Q: What does r2SCAN + spin-orbit coupling give for holes in SiO2 (Fd-3m)?
A: The S (900 K, doping 1e+18 cm⁻³) is 847 uV/K, the S (900 K, doping 1e+19 cm⁻³) is 648 uV/K, the S (900 K, doping 1e+20 cm⁻³) is 450 uV/K and the S (900 K, doping 1e+21 cm⁻³) is 251 uV/K.

Q: What does r2SCAN + spin-orbit coupling give for Li1 Mg2 Sc1 Se4 (P2/m)?
A: The r²SCAN energy gap with spin-orbit interaction is 1.25 eV.

Task: estimate the r²SCAN result for Be1 Se2 Zn1 (Cm) (absolute temperature 300 K).
Answer: median mean free path (MFP) of heat-conducting phonons 150 nm, median group speed of heat-conducting phonon modes 2.5 km s⁻¹ and median lifetime of heat-carrying phonons 51 ps

Q: What does AM05 give for Al3 C4 Nb3 Si2 (P-3m1)?
A: The mean atomic volume is 12.3 A^3/atom.

Experimentally, Cl3 Ga1 (C2/m) has a volume of 29.31 Å³/atom (diffraction).
Task: estimate the SevenNet-0+D3(BJ) (machine-learned potential) result for Cl3 Ga1 (P-1).
Answer: mean atomic volume 30.0 A^3/atom

Task: estimate the r2SCAN+U+rVV10 result for Cl4 Cr1 Rb2 (I4/mmm).
Answer: shortest Cr–Cl distance 2.44 Å and shortest Rb–Cl distance 3.24 Å

Task: estimate the r2SCAN + spin-orbit coupling result for Cr1 Pt2 V1 (Cmmm).
Answer: orbital contribution to the V magnetic moment with spins oriented along the c axis 0.015 Bohr magnetons, orbital contribution to the Cr magnetic moment with spins oriented along the c axis 0.034 Bohr magnetons, orbital moment μL of V for spins parallel to the a axis 0.011 Bohr magnetons and orbital moment μL of Cr for spins parallel to the a axis 0.039 Bohr magnetons

Task: estimate the r2SCAN+rVV10 result for C₂₄H₂₆Co (P-1).
Answer: elastic constant C44 4.4 GPa, elastic constant C55 4.4 GPa, elastic constant C66 7.3 GPa, elastic constant C14 0.0 GPa, elastic constant C15 -0.9 GPa and elastic constant C16 3.6 GPa

Q: What does r²SCAN give for a Pt1 V1(100) slab (P4/mmm) (V termination above Pt)?
A: The work function Φ is 3.72 eV.

Task: estimate the r²SCAN result for ThSiS4 (I41/acd).
Answer: static relative permittivity εr screening a point charge 13.5

Task: estimate the r²SCAN result for Ni3 S2 Se2 V1 (Cmm2).
Answer: μ0M 0.22 T and spin polarization at the Fermi level -66 %

Q: What does r²SCAN give for B2 O6 Sr1 Y1 (R-3)?
A: The reflectance at a wavelength of 450 nm is 4 %, the reflectance at a wavelength of 550 nm is 2 %, the reflectance at a wavelength of 633 nm is 5 % and the reflectance at a wavelength of 650 nm is 5 %.

Task: estimate the r²SCAN result for Al2 Si2 Tb1 (P-3m1).
Answer: shear modulus of elasticity 46.9 GPa, Young's modulus (Y) 119 GPa, Poisson's ratio σ 0.27, theoretical density 4.46 g/cc, bulk modulus under hydrostatic loading 84.3 GPa and Ranganathan–Ostoja-Starzewski anisotropy index 0.61

Q: What does r²SCAN give for Al15 Cu4 Ga1 La5 (I4mm)?
A: The optical absorption per unit volume of a small spherical particle in water between 400 and 700 nm is 12 μm²/μm³ and the optical absorption per unit volume of a small spherical particle in water between 700 and 1350 nm is 4.4 μm²/μm³.

Q: What does a dielectric-dependent hybrid + spin-orbit coupling give for β-Al0.75In0.25GaO3/β-Al0.75Ga1.25O3 on β-Ga2O3(−201)?
A: The band offset CBM(β-Al₀.₇₅Ga₁.₂₅O₃) − CBM(β-Al₀.₇₅In₀.₂₅GaO₃) is 0.045 eV, the calculated Eg(β-Al₀.₇₅In₀.₂₅GaO₃) is 5.527 eV and the calculated Eg(β-Al₀.₇₅Ga₁.₂₅O₃) is 5.731 eV.

Task: estimate the PBEsol+DMFT result for Mn1 Ru2 Ta1 (P4/mmm).
Answer: max. long-lived d moment (PM state) 3.572 Bohr magnetons and largest instantaneous d-shell moment m_inst 3.747 Bohr magnetons

Task: estimate the r2SCAN with HSE06 band edges result for V_N in C3 Co1 N3 Sr3 (P6₃/m).
Answer: (+/0) defect level above the top of the valence band 0.59 eV, (+/0) defect level below the bottom of the conduction band 1.10 eV, (0/-) defect level above the top of the valence band 1.26 eV, (0/-) defect level below the bottom of the conduction band 0.43 eV, (-/2-) defect level above the top of the valence band 1.63 eV and (-/2-) defect level below the bottom of the conduction band 0.05 eV

Task: estimate the r2SCAN+rVV10 result for the (10-10) surface of Ba8Pt3Bi3 (R3).
Answer: surface energy γ 0.54 J m⁻²

Q: What does r2SCAN+U give for Ca1 Eu1 K2 Sb2 (P-4m2)?
A: The Néel temperature is 13 K, the magnetic transition temperature from mean-field theory (MFT) is 26 K, the θCW is -29 K, the magnon bandwidth W is 2.0 meV and the fastest spin-wave speed is 1.1 km s⁻¹.

Task: estimate the r²SCAN result for Li1 O6 Sb1 Tl2 (R3).
Answer: E_hull 29 meV atom⁻¹, cohesive energy per atom 3.82 eV per atom, theoretical density 8.43 g/cc and formation enthalpy with spin-orbit coupling -1.266 eV per atom

Q: What does r²SCAN give for K3Pb(HF2)F6 (C2/c)?
A: The Pb-site Vzz is 4.23 ×10²¹ V/m², the η of the EFG at Pb is 0.32, the H-site Vzz is 0.77 ×10²¹ V/m², the η of the EFG at H is 0.26, the H quadrupolar coupling constant CQ (absolute value) is 0.053 MHz and the maximum hydrogen nuclear quadrupole resonance (NQR) frequency is 0.043 MHz.

Task: estimate the r²SCAN result for As2 Cs1 Mg1 P1 Zn3 (Pmm2).
Answer: hole mass along the a-axis 0.37 m0, hole mass along the b-axis 0.63 m0 and m*h,∥c 3.2 m0

Task: estimate the r²SCAN result for C2 Hf2 N1 Ta1 (P4/nmm).
Answer: shear modulus of elasticity 202 GPa and Young's modulus (Y) 489 GPa

Q: What does HSE06 give for Zr2CSn (R-3m) (on the lattice of Ti2CSn)?
A: The calculated energy gap is 0.00 eV.